{"compound": "L12 Pt3Ga", "space_group": "Pm-3m", "method": "DFT-r2SCAN", "shear modulus G [GPa]": 87.4, "E [GPa]": 234, "Poisson ratio": 0.34, "theoretical density [g cm⁻³]": 18.2, "bulk modulus (K) [GPa]": 241, "universal elastic anisotropy index": 0.16}
{"compound": "PtRh2Te2", "space_group": "Ibam", "method": "DFT-r2SCAN", "shear modulus G [GPa]": 46.1, "E [GPa]": 125, "Poisson ratio": 0.36, "theoretical density [g cm⁻³]": 11.6, "bulk modulus (K) [GPa]": 144, "universal elastic anisotropy index": 1.1}
{"compound": "π-tin monosulfide", "space_group": "P2_13, cubic", "method": "r2SCAN+rVV10", "shear modulus G [GPa]": 17.2, "E [GPa]": 42.4, "Poisson ratio": 0.24, "theoretical density [g cm⁻³]": 4.99, "bulk modulus (K) [GPa]": 26.9, "universal elastic anisotropy index": 0.21, "experiment": "SnS (Pnma): shear modulus = 23.1 GPa (at room temperature, from the speeds of sound, on a sintered polycrystal), Young's modulus = 39.6 GPa (ultrasonic pulse echo), Poisson's ratio = 0.251 (polycrystal, 97% dense, ultrasonic longitudinal and transverse speeds); SnS (alpha): bulk modulus = 36.6 GPa; SnS (orthorhombic, Pnma): density = 5.08 g/cm³"}
{"compound": "ScHf2Ni4Ge4", "space_group": "Immm, orthorhombic", "method": "DFT-r2SCAN", "shear modulus G [GPa]": 94.0, "E [GPa]": 236, "Poisson ratio": 0.26, "theoretical density [g cm⁻³]": 9.47, "bulk modulus (K) [GPa]": 160, "universal elastic anisotropy index": 0.06}
{"compound": "VMoB2", "space_group": "Amm2", "method": "DFT-r2SCAN", "shear modulus G [GPa]": 225, "E [GPa]": 542, "Poisson ratio": 0.21, "theoretical density [g cm⁻³]": 7.25, "bulk modulus (K) [GPa]": 307, "universal elastic anisotropy index": 0.07}
{"compound": "La14YSc", "space_group": "P4/mmm, tetragonal", "method": "DFT-r2SCAN", "shear modulus G [GPa]": 11.6, "E [GPa]": 30.1, "Poisson ratio": 0.30, "theoretical density [g cm⁻³]": 6.00, "bulk modulus (K) [GPa]": 24.6, "universal elastic anisotropy index": 1.2}
{"compound": "CuZn2Al", "space_group": "Pmmn, orthorhombic", "method": "DFT-r2SCAN", "shear modulus G [GPa]": 56.2, "E [GPa]": 143, "Poisson ratio": 0.28, "theoretical density [g cm⁻³]": 6.76, "bulk modulus (K) [GPa]": 102, "universal elastic anisotropy index": 1.0}
{"compound": "Mg3PdAl3Si2", "space_group": "P-62m", "method": "DFT-r2SCAN", "shear modulus G [GPa]": 49.0, "E [GPa]": 124, "Poisson ratio": 0.27, "theoretical density [g cm⁻³]": 3.41, "bulk modulus (K) [GPa]": 89.3, "universal elastic anisotropy index": 0.01}
{"compound": "LiN3O4·2H2O", "space_group": "C2/c, monoclinic", "method": "r2SCAN+rVV10", "shear modulus G [GPa]": 12.0, "E [GPa]": 30.9, "Poisson ratio": 0.28, "theoretical density [g cm⁻³]": 1.92, "bulk modulus (K) [GPa]": 21.7, "universal elastic anisotropy index": 1.9}
{"compound": "CaAu", "space_group": "Cmcm, orthorhombic", "method": "DFT-r2SCAN", "shear modulus G [GPa]": 20, "E [GPa]": 53}
{"compound": "FeTaTe2", "space_group": "P21/c", "method": "r2SCAN+rVV10", "shear modulus G [GPa]": 17.5, "E [GPa]": 45.6, "Poisson ratio": 0.30, "theoretical density [g cm⁻³]": 8.68, "bulk modulus (K) [GPa]": 33.0, "universal elastic anisotropy index": 28}
{"compound": "TaNiGa", "space_group": "F-43m", "method": "DFT-r2SCAN", "shear modulus G [GPa]": 102, "E [GPa]": 257, "Poisson ratio": 0.27, "theoretical density [g cm⁻³]": 11.1, "bulk modulus (K) [GPa]": 183, "universal elastic anisotropy index": 0.03}
{"compound": "Ti2PtSi2", "space_group": "P4/mbm", "method": "DFT-r2SCAN", "shear modulus G [GPa]": 103, "E [GPa]": 261, "Poisson ratio": 0.26, "theoretical density [g cm⁻³]": 7.84, "bulk modulus (K) [GPa]": 178, "universal elastic anisotropy index": 0.33}
{"compound": "YCu2Ge2", "space_group": "I4/mmm, tetragonal", "method": "DFT-r2SCAN", "shear modulus G [GPa]": 61, "E [GPa]": 155}
{"compound": "Cu3FeSc4O9", "space_group": "P-6m2, hexagonal", "method": "r2SCAN+U", "shear modulus G [GPa]": 49, "E [GPa]": 134}
{"compound": "V5W11", "space_group": "P4/mmm, tetragonal", "method": "DFT-r2SCAN", "shear modulus G [GPa]": 115, "E [GPa]": 305, "Poisson ratio": 0.32, "theoretical density [g cm⁻³]": 15.7, "bulk modulus (K) [GPa]": 284, "universal elastic anisotropy index": 0.18}
{"compound": "Mn2Al5", "space_group": "P63/mmc", "method": "DFT-r2SCAN", "shear modulus G [GPa]": 74, "E [GPa]": 180}
{"compound": "Tl2TiO5", "space_group": "Pnma", "method": "r2SCAN+U+rVV10", "shear modulus G [GPa]": 43, "E [GPa]": 115}
{"compound": "Ti4AsTe5", "space_group": "C2/m, monoclinic", "method": "DFT-r2SCAN", "shear modulus G [GPa]": 36.3, "E [GPa]": 88.7, "Poisson ratio": 0.22, "theoretical density [g cm⁻³]": 6.16, "bulk modulus (K) [GPa]": 53.0, "universal elastic anisotropy index": 0.23}
{"compound": "Sr2CaPt7Al2", "space_group": "R-3m, rhombohedral", "method": "DFT-r2SCAN", "shear modulus G [GPa]": 56.3, "E [GPa]": 147, "Poisson ratio": 0.31, "theoretical density [g cm⁻³]": 12, "bulk modulus (K) [GPa]": 129, "universal elastic anisotropy index": 0.27}
{"compound": "Zr3Sb2O10", "space_group": "P-1, triclinic", "method": "DFT-r2SCAN", "shear modulus G [GPa]": 58, "E [GPa]": 147}
{"compound": "nickel ultraphosphate", "space_group": "P2_1/c, monoclinic", "method": "r2SCAN+U", "shear modulus G [GPa]": 32.4, "E [GPa]": 74.5, "Poisson ratio": 0.15, "theoretical density [g cm⁻³]": 2.86, "bulk modulus (K) [GPa]": 32.5, "universal elastic anisotropy index": 0.70}
{"compound": "V2RuRh", "space_group": "Amm2, orthorhombic", "method": "DFT-r2SCAN", "shear modulus G [GPa]": 95.8, "E [GPa]": 254, "Poisson ratio": 0.33, "theoretical density [g cm⁻³]": 9.43, "bulk modulus (K) [GPa]": 245, "universal elastic anisotropy index": 0.17}
{"compound": "NbV2Mo3", "space_group": "P4/mmm, tetragonal", "method": "DFT-r2SCAN", "shear modulus G [GPa]": 63.7, "E [GPa]": 175, "Poisson ratio": 0.37, "theoretical density [g cm⁻³]": 8.85, "bulk modulus (K) [GPa]": 232, "universal elastic anisotropy index": 1.5}